Computed values

| formula | space group | system | theory | remark | result | observed |
|---|---|---|---|---|---|---|
| KNa5S6 | Amm2 | neutral Na vacancy (site 1 of 3), 36-atom cell | DFT-LDA | - | theoretical largest E_g near the Fermi energy 0.755 eV; theoretical HOMO-LUMO energy gap ΔE_HL 0.000 eV | - |
| monoclinic ScCu3In2O6 | C2/m | nitrogen incorporated on the oxygen sublattice (site 1 of 2), substituted fraction x = 1/18 | HSE06 hybrid DFT | - | theoretical largest E_g near the Fermi energy 1.798 eV; theoretical HOMO-LUMO energy gap ΔE_HL 0.298 eV; net μ_spin per cell 1 Bohr magnetons; largest atomic spin magnetic moment 0.445 Bohr magnetons | - |
| rhombohedral Ge2SiN4 | R3m | - | LAK | - | theoretical largest E_g near the Fermi energy 2.807 eV; theoretical HOMO-LUMO energy gap ΔE_HL 2.807 eV | - |
| SnSiC2 | R3m | Al substituting for Si, 1 in 7 | r2SCAN meta-GGA | - | theoretical largest E_g near the Fermi energy 1.374 eV; theoretical HOMO-LUMO energy gap ΔE_HL 0.000 eV | - |
| tetragonal scheelite BiVO4 | - | - | HSE06 hybrid DFT | - | theoretical largest E_g near the Fermi energy 3.291 eV; theoretical HOMO-LUMO energy gap ΔE_HL 3.291 eV | - |
| monoclinic ordered Si0.5Ge0.5 | Cm | - | r2SCAN meta-GGA | - | theoretical largest E_g near the Fermi energy 0.730 eV; theoretical HOMO-LUMO energy gap ΔE_HL 0.730 eV | Si0.5Ge0.5 (alloy, amorphous): optical gap = 1.45 eV (film, hydrogenated a-Si,Ge:H, about 50 at.% Ge, glow discharge, Tauc plot) |
| cubic Mg4TiN4 | P-43m | carbon incorporated on the nitrogen sublattice, with 25% carbon | DFT (PBEsol) | - | theoretical largest E_g near the Fermi energy 1.070 eV; theoretical HOMO-LUMO energy gap ΔE_HL 0.000 eV | - |
| rhombohedral MgPbO3 | R3c | silver incorporated on the magnesium sublattice, with 25% silver | DFT (PBE) | - | theoretical largest E_g near the Fermi energy 0.779 eV; theoretical HOMO-LUMO energy gap ΔE_HL 0.000 eV | - |
| Zn2SnGeO6 | R3 | neutral Sn-on-Ge antisite, 40-atom cell | PBE+D3(BJ) | - | theoretical largest E_g near the Fermi energy 1.266 eV; theoretical HOMO-LUMO energy gap ΔE_HL 1.266 eV | - |
| ZnGa6SiN8 | P-42m | - | DFT (PBEsol) | - | theoretical largest E_g near the Fermi energy 1.683 eV; theoretical HOMO-LUMO energy gap ΔE_HL 1.683 eV | - |
| rhombohedral Cs2O | R-3m | neutral cesium vacancy, 36 atoms per supercell | HSE06 hybrid DFT | - | theoretical largest E_g near the Fermi energy 0.969 eV; theoretical HOMO-LUMO energy gap ΔE_HL 0.280 eV; net μ_spin per cell 1 Bohr magnetons; largest atomic spin magnetic moment 0.453 Bohr magnetons | undoped Cs2O (R-3m): band gap = 2.0 eV |
| wolframite-type MnMoO4 | P2/c | - | HSE06 hybrid DFT | doubtful | theoretical largest E_g near the Fermi energy 1.594 eV | - |
| Sb2S3 | C2/m | - | r2SCAN+D3(BJ) | - | theoretical largest E_g near the Fermi energy 1.393 eV; theoretical HOMO-LUMO energy gap ΔE_HL 1.393 eV | Sb2S3 (Pnma): band gap = 1.7 eV (0 K) |
| rhombohedral SnZnTe2 | R3m | indium incorporated on the zinc sublattice, substituted fraction x = 1/7 | r2SCAN+D3(BJ) | - | theoretical largest E_g near the Fermi energy 0.447 eV; theoretical HOMO-LUMO energy gap ΔE_HL 0.000 eV | - |
| stishovite (SiO2) | P42/mnm | neutral hydrogen at an interstitial site, 24 atoms per supercell | DFT-LDA | - | theoretical largest E_g near the Fermi energy 5.591 eV; theoretical HOMO-LUMO energy gap ΔE_HL 0.000 eV | undoped SiO2 (P42/mnm): optical gap = 8.75 eV (single crystal, 290 K, optical absorption threshold) |